{"formula": "elemental silicon (Si)", "case": "at a pressure of 4 GPa", "xc": "PET-OMAD-S (machine-learned potential)", "mean linear thermal expansivity at 300 K [10⁻⁶/K]": 0.683, "Grüneisen parameter at 300 K": 0.126, "isobaric heat capacity Cp at T = 300 K [J/(mol K)]": 19.73, "absolute entropy at 298.15 K [J/(mol K)]": 20.04, "experiment": "Si (Fd-3m) at ambient pressure: Grüneisen parameter = 0.466 (295 K, from compiled thermal expansion), heat capacity = 19.7 J/(mol K) (298 K), standard entropy = 18.81 J/(mol K) (298.15 K, evaluated compilation); Si (diamond structure, Fd-3m) at ambient pressure: linear thermal expansion coefficient = 2.6 10⁻⁶/K (298 K)"}